Simulation summary

Compound; Symmetry; Case; Functional; Remark; Result; measured
monoclinic KNa₂RhF₆; P2₁/c, #14; -; DFT-r2SCAN; -; "Na quadrupolar coupling constant C_Q (absolute value) 2.17 MHz; maximum sodium nuclear quadrupole resonance (NQR) frequency 1.11 MHz; electric field gradient (EFG) V_zz at rhodium nuclei -2.30 ×10²¹ V/m²; rhodium electric field gradient (EFG) asymmetry parameter 0.74"; -
alpha-B₆O; -; -; DFT-r2SCAN; -; volume per atom 7.3 Å^3/atom; volume = 7.37 Å³/atom (diffraction)
ZrSe2S; Pnma; (201) surface; r2SCAN+rVV10; -; surface energy γ 0.33 J/m²; -
monoclinic Ag₂Al₂Te₃Se; C2, #5; -; r2SCAN+rVV10; -; "crystallographic density D_x 5.30 g/cm³; ΔE vs. competing phases 15 meV atom⁻¹; cohesive energy 3.47 eV/atom"; -
monoclinic C₁₂H₇CuN₆O₂; P2₁, #4; -; DFT-HSE06; -; computed band gap 2.36 eV; -
La2Sb2TeS; P4mm; -; r2SCAN+rVV10; -; S 3p partial density of states at the Fermi level per eV per S atom 0.010; -
orthorhombic Li₃SbSe₃; Pna2₁, #33; -; r2SCAN+rVV10; -; formation enthalpy -1.01 eV/atom; -
Pd2Cu5Ag; I4/mmm; -; DFT-r2SCAN; metallic, and in good metals electrons carry most of the heat; "B/G 3.21; longitudinal sound velocity 4.71 km s⁻¹; transverse sound velocity 2.21 km s⁻¹; average sound speed v_avg 2.49 km s⁻¹; Debye temperature θ_D 314 K; minimum lattice thermal conductivity κ_min 0.91 W/m·K"; -
hexagonal Y₆PdSi₂; P6̄2m, #189; -; DFT-r2SCAN; -; "imaginary dielectric function ε_2 (interband only) at 3 eV 11; imaginary dielectric function ε_2 (interband only) at 5 eV 7.1"; -
monoclinic Pt₂TeSe₃; C2/m, #12; electrons as charge carriers; HSE06 with spin–orbit coupling; -; largest ratio of power factor to scattering time at room temperature with a thermopower of at least 100 μV/K in magnitude 9.1 ×10¹⁰ W/(m K² s); -
hexagonal LiPdBi; P6₃/mmc, #194; -; DFT-r2SCAN; -; "crystallographic density D_x 9.19 g/cm³; ΔE vs. competing phases 21 meV atom⁻¹; cohesive energy 3.09 eV/atom; Fermi-level density of states 0.33 per eV per atom"; -
rhombohedral CuCrS₂; R3m, #160; -; r2SCAN with spin–orbit coupling; -; "Cu orbital moment for magnetization along the c axis -0.001 μ_B; Cu orbital moment for magnetization along the a axis 0.002 μ_B"; -
MgRuSn2; Cmcm; -; DFT-r2SCAN; -; formation enthalpy -0.19 eV/atom; -
tetragonal SrGdF₅; P4/mmm, #123; -; SevenNet-0+D3(BJ) (machine-learned potential); -; bulk modulus B 86 GPa; -
Hf12ZrAl3; P4/mmm; neutral Al-on-Hf antisite (site 2 of 5), 32-atom cell, from the pure elements; rMS-RPBEl; doubtful: it includes the strain energy of another functional's geometry; E_f -0.29 eV; -
rhombohedral SrHf₄(AsO₄)₆; R3̄, #148; -; DFT-r2SCAN; -; "minimum arsenic–oxygen bond distance d_min 1.67 angstrom; minimum hafnium–oxygen bond distance d_min 2.01 angstrom; minimum strontium–oxygen bond distance d_min 2.60 angstrom"; -
Cr2CoIr5; Amm2; -; DFT-r2SCAN; -; formation enthalpy -0.16 eV/atom; -
monoclinic RhAsP; P2₁/c, #14; -; r2SCAN shifted to the HSE06 gap; -; "refractive index in the long-wavelength limit 4.43; electronic dielectric constant 19.6; n(589 nm) 4.89; birefringence Δn at long wavelengths 0.235; optical birefringence at 589 nm 0.776; direct absorption edge (α = 1 μm⁻¹) 1.04 eV"; -
ScHfRuCo; F-43m; -; DFT-HSE06; -; minimum optical phonon frequency ω_min at the Γ point (imaginary modes negative) 168.3 cm⁻¹; -
orthorhombic In₂O₃; Pnma, #62; -; DFT-r2SCAN; -; volume per atom 11.9 Å^3/atom; In2O3 (R-3c): volume = 12.61 Å³/atom (diffraction)
monoclinic MgFeBr₄; C2/m, #12; -; DFT-HSE06; -; computed smallest direct band-gap energy E_g,dir 3.29 eV; -
tetragonal Pd₄CuAg; P4/mmm, #123; -; DFT-r2SCAN; -; formation enthalpy -0.06 eV/atom; -
monoclinic (NH₃OH)Cl; P2₁/c, #14; -; r2SCAN+rVV10; -; volume per atom 9.4 Å^3/atom; volume = 9.60 Å³/atom (100 K, diffraction)
tetragonal Sc₃Rh₂Zn; P4/mmm, #123; -; DFT-HSE06; -; minimum optical phonon frequency ω_min at the Γ point (imaginary modes negative) 96.08 cm⁻¹; -
trigonal HfNiCuAl; P3̄m1, #164; -; DFT-r2SCAN; -; "density of states at the Fermi energy including spin-orbit interaction 0.43 per eV per atom; cohesive energy including spin-orbit coupling 5.04 eV/atom"; -
tetragonal NiReO₄; I4₁md, #109; -; r2SCAN+U; -; "maximum on-site magnetic moment 1.64 μ_B; magnetic polarization J 0.18 T; magnitude of the spin polarization at the Fermi level 99 %; magnetic energy difference ΔE = E_other − E_FM (lowest-energy other order) 7.1 meV per magnetic atom"; -
rhombohedral TaNi₄Ga₃; R3̄m, #166; -; DFT-r2SCAN; -; "electric field gradient (EFG) V_zz at tantalum nuclei -10.3 ×10²¹ V/m²; tantalum electric field gradient (EFG) asymmetry parameter 0.00; Ta quadrupolar coupling constant C_Q (absolute value) 787 MHz; maximum tantalum nuclear quadrupole resonance (NQR) frequency 169 MHz"; -
GeSiO4; I-4; on the lattice of SnSiO4; HSE12; -; computed band gap 6.75 eV; -
zirconium oxysulfide (100) deposited on yttrium nitride (100); -; -; r2SCAN+rVV10; -; "work of separation (WoS) 1.75 J/m²; shortest interatomic distance across the interface 2.10 angstrom; interface dipole barrier 0.228 eV"; -
orthorhombic CN; Pnnm, #58; -; DFT-r2SCAN; without LO-TO splitting; highest Γ-point phonon frequency 1351 cm⁻¹; CN (Pbca): highest zone-centre phonon = 2340 cm⁻¹ (20 K, Raman spectroscopy)
monoclinic Ca₂ZnCd₃Ga₂Al₂; C2, #5; [001], [010] shear strain component = +2.25%; SevenNet-0 (machine-learned potential); -; "strain energy E_s 0.407 meV atom⁻¹; σ_shear 0.264 GPa"; -
trigonal Rb₂MoF₆; P3̄m1, #164; -; DFT-r2SCAN; -; formation enthalpy -2.98 eV/atom; -